Simulation summary

hexagonal diamond Si [P63/mmc] was studied in GFN1-xTB (tight binding), where its calculated band gap equals 0.47 eV. Experiment gives it a band gap of 1.2 eV (4-layer polytype, optical transmission). BiO2 [C2/c, no. 15] was studied in HSE06 hybrid DFT, where its calculated band gap equals 2.34 eV. In experiments on BiO2 (C2/c), the band gap is 2.0 eV (powder). Within r2SCAN meta-GGA, VPaN3 [Pnma, no. 62] is found to have a calculated band gap of 0.00 eV. Within r2SCAN meta-GGA, Bi2GeS [I-42d] (on the lattice of Tl2GeS) is found to have a calculated band gap of 0.00 eV. A free-standing 2D crystal of hexagonal BN (5-layer stack) was studied in HSEsol, where its calculated band gap equals 5.47 eV. Experiment gives BN (hexagonal, P63/mmc) a band gap of 5.9 eV (monolayer, 298 K, approximate value). Within r2SCAN+rVV10, C11H14N4 [P-1, no. 2] is found to have a calculated band gap of 3.55 eV. D022 InPd3 (at 5 GPa) was studied in HSE06 hybrid DFT, where its calculated band gap equals 0.00 eV. TiAl2O5 [Cmc2_1, no. 36] was studied in HSE06 hybrid DFT, where its calculated band gap equals 5.03 eV. Within HSE06 hybrid DFT, Sn5PbSe6 [C2/m, no. 12] is found to have a calculated band gap of 0.00 eV. Cu2Pt3Sr [P6/mmm, no. 191] was studied in HSE06 hybrid DFT, where its calculated band gap equals 0.00 eV. Mg7Na2K5H8F13 [P-4m2, no. 115] was studied in r2SCAN meta-GGA, where its calculated band gap equals 3.93 eV. Within HSE06 hybrid DFT, Zr2ULi2Se6 [C2/m, no. 12] is found to have a calculated band gap of 0.00 eV. HfCu2Se3 [C2/m, no. 12] was studied in HSE06 hybrid DFT, where its calculated band gap equals 1.20 eV. Within v2-sregTM, a (101) film of CuGa2Te4 (about 10 Å thick (on the ordered crystal's own axes), with S for the outermost Te) is found to have a calculated band gap of 0.00 eV. IrRuMo4W2 [Pmmm, no. 47] was studied in GGA-PBEsol, where its calculated band gap equals 0.00 eV. Within HSE06 hybrid DFT, Ge2MgSSe2 [P-3m1, no. 164] is found to have a calculated band gap of 0.86 eV. Within HSE06 hybrid DFT, C5H17N2NaO11P2 [P-1, no. 2] is found to have a calculated band gap of 5.67 eV. Within PBEsol+D3(BJ), a sheet of In3GaTe4 is found to have a calculated band gap of 1.28 eV. HfS3 [Cmcm, no. 63] was studied in r2SCAN+rVV10, where its calculated band gap equals 1.23 eV. In the lab, HfS3 (ZrSe3 type, P21/m) shows an optical gap of 2.8 eV (optical absorption). MgPbNa2O4 [P2/m, no. 10] was studied in r2SCAN meta-GGA, where its calculated band gap equals 1.93 eV. CuCa2Sr3 [Immm, no. 71] was studied in r2SCAN meta-GGA, where its calculated band gap equals 0.00 eV. Li5MnPt6 [Immm] (on the lattice of Mg5MnPt6) was studied in HSE06 hybrid DFT, where its calculated band gap equals 0.00 eV. Within DD-r2SCANH, ordered Zr0.5Ti0.5Se1.5S1.5 [Pm, no. 6] is found to have a calculated band gap of 1.30 eV. Within HSE06 hybrid DFT, ordered Hf0.5Zr0.5SiO4 [I-4, no. 82] ((001) in-plane biaxial strain of -2.4%) is found to have a calculated band gap of 6.26 eV. Ac2YHoO6 [P2_1/c, no. 14] was studied in HSE06 hybrid DFT (remark: 4f levels left out), where its calculated band gap equals 5.83 eV. Within HISS, Cu2PdFe [I-4m2, no. 119] (collinear up-up-down state) is found to have a calculated band gap of 0.00 eV. MgCo6GaC2 [Fm-3m] (no spin) was studied in r2SCAN-L, where its calculated band gap equals 0.00 eV. ordered HfZrCSe0.5S0.5 [P3m1, no. 156] (2:2 superlattice) was studied in r2SCAN meta-GGA, where its calculated band gap equals 0.00 eV. Ca2GeS4 [P2_1/m, no. 11] (+1.2% [001] uniaxial strain) was studied in HSE06 hybrid DFT, where its calculated band gap equals 3.30 eV. C15H16O5 [P-1] was studied in HSE06 hybrid DFT, where its calculated band gap equals 3.47 eV. ZrTi2SnC [P4/mmm] was studied in r2SCAN meta-GGA, where its calculated band gap equals 0.00 eV. Within HSE06 hybrid DFT, SnRb2Cl6 [Fm-3m, no. 225] is found to have a calculated band gap of 3.80 eV. As measured, it has an optical gap of 4.42 eV (powder, diffuse reflectance).